Values from experiment

| formula | cell volume [Å³], experimental |
|---|---|
| CsNdNb2O7 (Pmc21, 22 atoms per cell, powder, 295 K, synchrotron XRD) | 332.7 |
| Nb2SC (P63/mmc, Z = 2, 293 K, powder XRD) | 107 |
| YbHCl (PbFCl type (matlockite), P4/nmm, 6 atoms per cell, single crystal, single-crystal X-ray diffraction) | 101.2 |
| La4Mn2As5 (P-3m1, 11 atoms per cell, single crystal, 295 K, single-crystal X-ray diffraction) | 288.6 |
| GaN (hexagonal, P63mc, Z = 2) | 45.65 |
| MnFe2O4 (Fd-3m, Z = 8, ceramic) | 598 |
| Ga2Sm (AlB2 type, P6/mmm, 3 atoms per cell) | 65.13 |
| PuO2 (fluorite, Fm-3m, Z = 4, 298 K) | 157.5 |
| GeO2 (rutile, P42/mnm, Z = 2) | 55.56 |
| ErAuAl4Ge2 (R-3m, hexagonal axes, 24 atoms per cell) | 470.9 |
| Cs2Cu3SnF12 (hexagonal uniform kagome, room-temperature phase, R-3m, hexagonal axes, 54 atoms per cell, 300 K, hexagonal setting, earlier experiment) | 900.3 |
| BaPt5 (CaCu5 type, P6/mmm, 6 atoms per cell, quenched high-temperature phase) | 114 |
| Nb3Sn (Cr3Si type, Pm-3n, 8 atoms per cell, 75.1 at.% Nb) | 147.9 |
| LiMnVO4 (Cmcm, Z = 4, 297 K, diffraction) | 320.6 |
| LaBi (rock salt, Fm-3m, Z = 4) | 284.9 |
| C18H20N2NiO4 (P-1, Z = 1, 293 K, diffraction) | 418.4 |
| Sr2ScO3CoP (P4/nmm, Z = 2, powder XRD) | 249.1 |
| LiCu2BP2H2O10 (C2/c, Z = 4, 296 K, diffraction) | 694.2 |
| Ti5Te4 (Ti5Te4 type, tI18, I4/m, 18 atoms per cell) | 389.4 |
| C10H10Cl4N2Ta (C2/m, 54 atoms per cell, 295 K, diffraction) | 682.4 |
| CH2N6 (P21/c, 36 atoms per cell, 153 K, diffraction) | 392.9 |
| LiTiS2 (R-3m, hexagonal axes, Z = 3, powder) | 195 |
| KI (Fm-3m, Z = 4, single crystal, 298 K, grown from aqueous solution at 1 g) | 352.8 |
| Al2O3 (sapphire, R-3c, hexagonal axes, 30 atoms per cell, 298 K) | 254.7 |